DFT results

| formula | space group | system | experiment | method | remark | result |
|---|---|---|---|---|---|---|
| GeSb2Te4 | Pbam | sheet, 1 layer | - | rev-vdW-DF2 | - | cleavage energy 0.4 J/m^2 |
| GaBa5Si2 | I4/mcm | - | - | r2SCAN meta-GGA | - | local magnetic moment on Ga 0.52 Bohr magnetons |
| CuSc2Y | Pnma | - | - | r2SCAN meta-GGA | - | E_f -0.1 eV/atom |
| Au2Y3Ge4 | C2/m | - | - | r2SCAN meta-GGA | - | reflectance at a wavelength of 450 nm 46 %; reflectance at a wavelength of 550 nm 47 %; reflectance at a wavelength of 633 nm 52 %; reflectance at a wavelength of 650 nm 52 % |
| CuTe3 | R-3m | - | - | r2SCAN+rVV10 | - | average Bader volume of Cu 13.8 Å³; average Bader volume of Te 28.8 Å³ |
| MgCaSrSbP | Cmc21 | (130) surface, top layer Ca, then Mg, from the bulk band edges | - | HSE06 hybrid DFT | - | VBM depth below vacuum 3.5 eV |
| Ga3Au4PdBa2 | P-4m2 | - | - | r2SCAN meta-GGA | - | optical dielectric constant (real part, 633 nm) -8.0; optical dielectric constant (imaginary part, 633 nm) 15 |
| Ir8ScLa3 | R3m | - | - | r2SCAN meta-GGA | - | interband ε_2 at 3 eV 13; interband ε_2 at 5 eV 9.2 |
| TlPdMg4 | I422 | - | - | HSE06 hybrid DFT | - | atomic volume 21 A^3/atom |
| CuRuNi14 | Amm2 | - | - | r2SCAN+SOC | - | Cu orbital moment for magnetization along the b axis 0.005 Bohr magnetons; μ_orb of Cu (spins ∥ a) 0.002 Bohr magnetons |
| hexagonal PtSn(10-10) on top of orthorhombic Sb2S3(100) | - | - | - | r2SCAN+rVV10 with HSE06 band edges | this method failed a lab check: a barrier's change between two metals on one substrate | electron barrier height 0.39 eV; hole barrier height 1.39 eV |
| B2 NdZn(100)/pyrite CuS2(100) interface | - | - | - | r2SCAN+rVV10 | - | work of interfacial separation 5.09 J/m^2; smallest cross-interface atomic separation 2.39 angstrom; work function difference (film minus the substrate) -2.26 eV |
| InBr | Pm-3m | - | InBr (Cmcm): volume = 32.67 Å³/atom (diffraction) | DFT-LDA | - | atomic volume 28 A^3/atom |
| LuSc2InN | P4/mmm | - | - | HSE06 hybrid DFT | - | density of states N(E) averaged over approximately E_F ± 0.2 eV 0.386 states/eV per atom |
| Pb2FeLiO6 | R3 | - | - | MACE-MPA-0 (machine-learned potential) | - | lowest optical-branch frequency at the BZ center (negative for an imaginary mode) 97.20 cm⁻¹ |
| PbB2O3F2 | P31m | - | - | r2SCAN meta-GGA | - | EFG V_zz (O) 8.68 ×10²¹ V/m²; (V_xx − V_yy)/V_zz at the O site 0.99; size of the O NMR quadrupolar coupling C_Q 5.37 MHz; highest ν_NQR(O) 1.42 MHz; EFG V_zz (F) 14.0 ×10²¹ V/m²; (V_xx − V_yy)/V_zz at the F site 0.00 |
| Rb2CuP | Cmcm | - | - | r2SCAN+rVV10 | - | hole effective mass along a 2.6 m0; effective hole mass along the crystallographic c axis 2.8 m0; hole effective mass along [010] 2.9 m0 |
| C11H16O3 | C2221 | - | - | r2SCAN+rVV10 | - | occupation n_2p per C atom 2.9; carbon 2p band centre (filled states only, valence band top at zero) -3.66 eV; occupation n_1s per H atom 0.7; hydrogen 1s band centre (filled states only, valence band top at zero) -3.85 eV; occupation n_2p per O atom 4.5; oxygen 2p band centre (filled states only, valence band top at zero) -3.27 eV |
| Ir5RhV2 | Amm2 | - | - | r2SCAN meta-GGA | - | DOS at E_F with SOC 0.39 per eV per atom; atomisation energy per atom including spin-orbit effects 6.34 eV/atom |
| Ga2Cu2SeS3 | C2 | mobile holes (h⁺) | - | HSE06+SOC | - | Seebeck coefficient α for a doping density of 1e+18/cm³ at 600 K 644 μV/K; Seebeck coefficient α for a doping density of 1e+19/cm³ at 600 K 448 μV/K; Seebeck coefficient α for a doping density of 1e+20/cm³ at 600 K 266 μV/K; Seebeck coefficient α for a doping density of 1e+21/cm³ at 600 K 124 μV/K |
| monoclinic HfO2 | P21/c | carbon–tungsten complex (C_O–W_Hf) | - | HSE06 hybrid DFT | C_O–W_Hf(+5) has rearranged away from the named sites; C_O–W_Hf can rearrange into a lower defect | net spin magnetic moment m_s at defect charge +5 1 Bohr magnetons |
| Cu2NiCa3 | Pnma | - | - | r2SCAN meta-GGA | - | magnetic moment per atom 0.0 μB/atom |
| C14H16N4O3 | P-1 | - | - | r2SCAN+rVV10 shifted to the HSE06 gap | - | threshold energy for direct absorption of 1 per micrometer 3.36 eV; computed absorption onset relative to the band gap 0.02 eV; threshold energy for direct absorption of 10 per micrometer 3.92 eV; coefficient of direct absorption for 589 nm light 0.00 per μm; maximum theoretical PV efficiency for a 0.5-micrometer-thick absorber (direct absorption only) 1.9 % |
| PtIrSi2 | P21/c | superlattice, 2/2 stacking | - | HSE06 hybrid DFT | - | computed band-gap energy 0.0 eV |
| beta-VAgO3 | Cm | - | - | r2SCAN meta-GGA | - | Kurtz–Perry effective second-harmonic generation coefficient d_KP 4.32 pm/V; largest second-harmonic generation d coefficient for all-parallel polarisations 7.13 pm/V; Miller coefficient 0.032 pm/V |
| SrGeSe2 | C2/c | - | - | r2SCAN+rVV10 | - | formation energy relative to the convex hull 87 meV per atom; E_coh 4.10 eV/atom; volumetric mass density 4.68 g/cc |
| CdSc2Se4 | Fd-3m | Se vacancy | - | DD-RSH-CAM | further charges may be stable | (0/+2) charge transition level above the VBM 1.42 eV; (0/+2) charge transition level below the CBM 0.28 eV |
| Ni2Nb | I4/mmm | - | - | HSEsol | - | computed band-gap energy 0.0 eV |
| FeAlSb6 | C2/m | - | - | r2SCAN+rVV10 | - | computed band-gap energy 0.0 eV |
| Ta6Si5 | Ibam | - | - | r2SCAN meta-GGA | - | average interband dielectric loss factor ε″ over the 800–2500 nm band 43 |
| Au4CuMn | C2/m | - | - | r2SCAN meta-GGA | - | Drude plasma frequency 5.79 eV; v_F,rms 7.85 ×10⁵ m/s; product of resistivity and mean free path 12.3 ×10⁻¹⁶ Ω m²; ħω_p,min 5.06 eV; highest plasma frequency ω_p in any direction 6.43 eV; ρλ along the most favorable axis 10.5 ×10⁻¹⁶ Ω m² |
| cubic ScPdSb(110) covered by B3 AlSb(110), fit 2 | - | - | - | r2SCAN+rVV10 with HSE06 band edges | - | band offset VBM(film) − VBM(substrate) -0.917 eV; band offset CBM(film) − CBM(substrate) 0.237 eV |